Calculated properties

When a (1 1 0)-oriented surface of W$_{3}$Al in P4/mmm, no. 123 is calculated with r²SCAN, the specific surface energy is 2.30 J/m².
We ran r²SCAN on Sr$_{2}$AgHg in Amm2, no. 38 and found that its mean net atomic charge of Sr from Bader analysis is 1.30 e, its mean net atomic charge of Ag from Bader analysis is -1.23 e and its mean net atomic charge of Hg from Bader analysis is -1.36 e.
When MgLaGa$_{4}$ in F$\bar{4}$3m, no. 216 is calculated with r²SCAN+SOC, the cell volume per atom is 20.5 Å3/atom.
When W7Cu in C2/m is calculated with SevenNet-0 (machine-learned potential), the lowest q = 0 optical phonon frequency ν$_{opt}$ (minus sign if imaginary) is 40.76 cm-1.
We ran r²SCAN on LuNbN$_{2}$ in P6$_{3}$/mmc, no. 194 and found that its Pugh's ductility index (B/G) is 1.39, its longitudinal acoustic velocity is 6.96 km s⁻¹, its transverse elastic wave velocity v$_{t}$ is 4.21 km s⁻¹, its mean sound speed is 4.65 km s⁻¹, its T$_{Debye}$ is 611 K and its theoretical minimum κ$_{L}$ is 1.7 W m⁻¹ K⁻¹.
We ran r²SCAN+U on MgCrSF$_{5}$ in P$\bar{1}$, no. 2 and found that its m$_{e}$* (9° from [011]) is 0.82 m₀, its m$_{e}$* (24° from [101]) is 3.0 m₀ and its m$_{e}$* (19° from [110]) is 8.1 m₀.
When HfZrIrPd in F$\bar{4}$3m, no. 216 is calculated with r²SCAN (remark: metallic, and in good metals electrons carry most of the heat), the Pugh's ductility index (B/G) is 7.06, the longitudinal acoustic velocity is 4.07 km s⁻¹, the transverse elastic wave velocity v$_{t}$ is 1.40 km s⁻¹, the mean sound speed is 1.60 km s⁻¹, the T$_{Debye}$ is 182 K and the theoretical minimum κ$_{L}$ is 0.56 W m⁻¹ K⁻¹.
We ran r²SCAN on the (110) surface of Fe5Co in Cmmm (ending in half a plane of Fe over Fe, Fe and Co) and found that its atom-projected moment m of the Fe atoms closest to the surface is 3.12 μ_B and its atom-projected moment m of the Co atoms closest to the surface is 1.94 μ_B.
When a (1 1 0)-oriented surface of Mg$_{2}$SnSiP$_{4}$ in I$\bar{4}$, no. 82 (top layer P, then MgSn, from the bulk band edges) is calculated with HSE06, the surface ionization energy is 5.88 eV.
When pyroxene CaNiGe$_{2}$O$_{6}$ is calculated with r²SCAN+U (remark: without scattering by spins), the κ$_{L}$ along a at 300 K (BTE, r2SCAN+U) is 5.30 W m⁻¹ K⁻¹, the b-axis κ$_{L}$ at 300 K from the phonon BTE with r2SCAN+U is 4.61 W m⁻¹ K⁻¹, the κ$_{L}$ along c at 300 K (r2SCAN+U, phonon BTE) is 7.19 W m⁻¹ K⁻¹, the phonon thermal conductivity κ$_{ph}$ in the direction where it is highest, from the Boltzmann equation with r2SCAN+U at 300 K is 7.40 W m⁻¹ K⁻¹ and the average lattice thermal conductivity of the isotopically pure crystal at 300 K (BTE, r2SCAN+U) is 5.82 W m⁻¹ K⁻¹.
We ran r²SCAN+rVV10 on C$_{22}$H$_{44}$N$_{2}$O$_{4}$ in P$\bar{1}$, no. 2 and found that its distance to the convex hull is 72 meV per atom, its cohesive energy E$_{c}$ is 4.36 eV/atom and its ρ is 1.22 g cm⁻³.
We ran r²SCAN on TiFe$_{4}$Sn in F$\bar{4}$3m, no. 216 and found that its DOS at the Fermi level (SOC included) is 0.37 per eV per atom.
When cubic perovskite potassium metatantalate (started as P4mm) is calculated with HSE06, the calculated lowest direct band-gap energy E$_{dir}$ is 4.133 eV, the Hill shear modulus is 137.8 GPa, the polycrystalline Young's modulus (Hill) is 340.2 GPa, the c$_{11}$ is 469.6 GPa, the c$_{12}$ is 85.58 GPa and the c$_{44}$ is 110.0 GPa. When it is measured, the smallest direct gap is 4.15 eV (295 K, spectroscopic ellipsometry), the shear modulus is 124 GPa, the Young's modulus is 316 GPa, the C11 is 434.4 GPa (cubic perovskite, single crystal, Brillouin scattering), the C12 is 102.7 GPa (cubic perovskite, single crystal, Brillouin scattering) and the C44 is 109 GPa (at room temperature).
We ran r²SCAN+rVV10 on YSb$_{3}$ in Pmm2, no. 25 and found that its formation energy is -0.60 eV/atom.
When dipotassium ditungstate in P2$_{1}$/c, no. 14 is calculated with HSE06, the high-frequency relative permittivity is 3.60, the optical index n is 1.90, the birefringence magnitude is 0.227, the electronic zero-frequency reflectivity R(0) is 0.096 and the high-frequency polarizability α$_{∞}$ is 17.8 Å³ per formula unit.
We ran HSE06 on RuSe2 in P42/mnm (remark: without LO-TO splitting) and found that its top zone-centre optical mode is 293 cm-1.
When scandium monogermanide in Pnma, no. 62 is calculated with r²SCAN, the incompressibility is 98 GPa.
When FrV$_{2}$SbO$_{8}$ in P$\bar{3}$, no. 147 is calculated with r²SCAN, the V$_{zz}$(Sb) is -0.24 ×10²¹ V/m², the asymmetry parameter of the electric field gradient at Sb is 0.00, the size of the Sb NMR quadrupolar coupling C$_{Q}$ is 3.19 MHz and the Sb NQR frequency ν$_{NQR}$ (highest line) is 0.958 MHz.
When NaCl-type praseodymium(II) oxide is calculated with r²SCAN, the cell volume per atom is 16.5 Å3/atom.
We ran r²SCAN on TiTa3Se6 in P6322 and found that its DOS at E$_{F}$ is 0.15 per eV per atom.
When a (2 1 0)-oriented surface of Lu$_{2}$Ag$_{2}$Sn in P4/mbm, no. 127 is calculated with r²SCAN, the specific surface energy is 1.11 J/m².
We ran r²SCAN+U on a (1 0 $\bar{2}$)-oriented surface of Tutton salt Rb$_{2}$Ni(SeO$_{4}$)$_{2}$·6H$_{2}$O (top layer a half layer of H, then a half layer of H and H) and found that its specific surface energy is 0.22 J/m².
We ran r²SCAN with HSE06 band edges on argon in an interstitial position in B-ditantalum pentoxide in C2/c, no. 15 (remark: further charges may be stable) and found that its 0–0 transition energy for electron capture starting from charge state +3 is 3.07 eV and its FWHM at 300 K of the luminescence from electron capture by a centre of charge +3 is 0.61 eV.
We ran r²SCAN on MgRhPtGa in F$\bar{4}$3m, no. 216 and found that its mean net atomic charge of Mg from Bader analysis is 1.63 e, its mean net atomic charge of Rh from Bader analysis is -0.83 e, its mean net atomic charge of Pt from Bader analysis is -1.42 e and its mean net atomic charge of Ga from Bader analysis is 0.63 e.